Computed values

RhCuAl2 [P3m1, no. 156] by PBEsol (remark: doubtful) => N(E) within ~0.2 eV of EF 0.463 states/eV per atom
Be [P63/mmc], -0.75% biaxial strain in the (10-10) plane by r2SCAN => N(E) within ~0.2 eV of EF 0.056 states/eV per atom, unscreened plasma energy averaged over polarisation directions 5.953 eV, product of resistivity and electron mean free path, averaged over directions 18.88 10⁻¹⁶ Ω m², E_strain 0.994 meV atom⁻¹, average in-plane stress (tensile positive) -2.711 GPa
C54 TiSi2, -1% equibiaxial strain in (001) by r2SCAN => N(E) within ~0.2 eV of EF 0.341 states/eV per atom, unscreened plasma energy averaged over polarisation directions 5.368 eV, product of resistivity and electron mean free path, averaged over directions 12.02 10⁻¹⁶ Ω m², E_strain 3.159 meV atom⁻¹, average in-plane stress (tensile positive) -3.683 GPa [expt.: unstrained TiSi2 (Fddd): plasma energy 4.2 eV (Drude fit to optical constants)]
Ta3Ru2Ga [P4/mmm] by r2SCAN => N(E) within ~0.2 eV of EF 0.561 states/eV per atom, Voigt–Reuss–Hill shear modulus 78.55 GPa, aggregate Young's modulus Y (VRH) 209.0 GPa, elastic stiffness coefficient c11 417.2 GPa, elastic stiffness coefficient c12 111.0 GPa, elastic stiffness coefficient c13 134.0 GPa
L12 ScPt3 [Pm-3m], +3% uniaxial strain along [001] by PBEsol => N(E) within ~0.2 eV of EF 0.680 states/eV per atom, mean magnitude of the group velocity on the Fermi surface 3.858 10⁵ m/s, unscreened plasma energy averaged over polarisation directions 4.801 eV, in-plane Drude plasma frequency 4.849 eV, Drude plasma energy ħω_p along the c axis 4.701 eV, product of resistivity and electron mean free path, averaged over directions 10.19 10⁻¹⁶ Ω m²
Zr2Ta3C5 [R-3m], -3.6% biaxial strain in the (0001) plane, other dimensions held by RPBE => N(E) within ~0.2 eV of EF 0.252 states/eV per atom
MgAgSb [F-43m, no. 216], 6 GPa by r2SCAN => N(E) within ~0.2 eV of EF 0.099 states/eV per atom
NaSn [P4/mmm] by WC (remark: doubtful: the k-mesh, or the interpolation on it, may be too coarse) => N(E) within ~0.2 eV of EF 0.446 states/eV per atom